{"formula": "low-temperature Cl₈Na₂Ti₃", "case": "nonmagnetic calculation", "xc": "r2SCANh", "theoretical E_g [eV]": 1.4}
{"formula": "FrMnSe2", "sg": "C2/c", "xc": "r2SCAN+rVV10", "theoretical E_g [eV]": 0.5}
{"formula": "triclinic F₆SrW", "sg": "P1̄, triclinic", "xc": "GW (G0W0@r2SCAN)", "theoretical E_g [eV]": 4.3}
{"formula": "orthorhombic MgTe₂ (magnesium ditelluride)", "sg": "Pnnm, orthorhombic", "xc": "r2SCAN+rVV10", "theoretical E_g [eV]": 1.0}
{"formula": "orthorhombic Ag₃In", "sg": "Pmm2, orthorhombic", "xc": "WC", "theoretical E_g [eV]": 0.0}
{"formula": "triclinic BiF₈Sb", "sg": "P1̄, triclinic", "xc": "HSE06", "theoretical E_g [eV]": 6.0}
{"formula": "Na11LiAl4F24", "sg": "R-3", "xc": "TASK", "theoretical E_g [eV]": 11.0}
{"formula": "triclinic Cs₂CuO₈Se₂", "sg": "P1̄, triclinic", "xc": "r2SCAN+U", "theoretical E_g [eV]": 2.5}
{"formula": "1T-palladium diselenide", "case": "initial structure: C2/m", "xc": "HSE12", "theoretical E_g [eV]": 0.0, "measured": "PdSe2 (Pbca): band gap = 0.4 eV (powder, resistivity)"}
{"formula": "rhombohedral AgBiS₂ (silver bismuth sulphide)", "sg": "R3̄m, rhombohedral", "xc": "HSE06", "theoretical E_g [eV]": 1.1, "measured": "AgBiS2 (phase not stated): optical gap = 0.9 eV (reflectivity)"}
{"formula": "rhombohedral AgBa₂Br₆Rb", "sg": "R3, rhombohedral", "xc": "mBEEF", "theoretical E_g [eV]": 4.0}
{"formula": "tetragonal Cd₃SiO₅ (cadmium oxyorthosilicate)", "sg": "P4/nmm, tetragonal", "xc": "G0W0 with spin-orbit coupling", "theoretical E_g [eV]": 2.9}
{"formula": "monoclinic GaVO₄ (gallium orthovanadate)", "sg": "P2/c, monoclinic", "case": "lattice parameters set to GaTaO₄ values", "xc": "r²SCAN", "theoretical E_g [eV]": 1.8}
{"formula": "orthorhombic Mo₅RhV₆", "sg": "Immm, orthorhombic", "xc": "r²SCAN", "theoretical E_g [eV]": 0.0}
{"formula": "rhombohedral ordered Sn₀.₂₅Ge₀.₇₅Br₂", "sg": "R3̄m, rhombohedral", "xc": "HSE06", "theoretical E_g [eV]": 2.6}
{"formula": "zincblende magnesium selenide", "xc": "DD-r2SCANH with spin-orbit coupling", "theoretical E_g [eV]": 4.5, "measured": "band gap = 4.05 eV (zinc blende, 300 K)"}
{"formula": "monoclinic Br₃ClF₂Tl₆", "sg": "C2/m, monoclinic", "xc": "r2SCAN+rVV10", "theoretical E_g [eV]": 2.0}
{"formula": "triclinic Cu₃O₁₈Se₆Tl₂", "sg": "P1̄, triclinic", "xc": "HSE06", "theoretical E_g [eV]": 3.5}
{"formula": "monoclinic ordered InSe₀.₅S₀.₅(1 0 0)", "sg": "P2/m, monoclinic", "case": "d_slab = 13.9 Å", "xc": "HSE06", "theoretical E_g [eV]": 0.0}
{"formula": "Mg2PtAuGa", "sg": "C2/c", "xc": "HSEsol", "theoretical E_g [eV]": 0.0}
{"formula": "rhombohedral F₆NaPt", "sg": "R3̄, rhombohedral", "xc": "HSE06", "theoretical E_g [eV]": 1.4}
{"formula": "rhombohedral HfP₂Yb", "sg": "R3̄m, rhombohedral", "xc": "HSE06", "theoretical E_g [eV]": 0.0}
{"formula": "EuAg4Sb2", "sg": "R-3m", "xc": "GGA-PBEsol", "theoretical E_g [eV]": 0.0}
{"formula": "RhCu4Au3", "sg": "I4/mmm", "xc": "HSE06", "theoretical E_g [eV]": 0.0}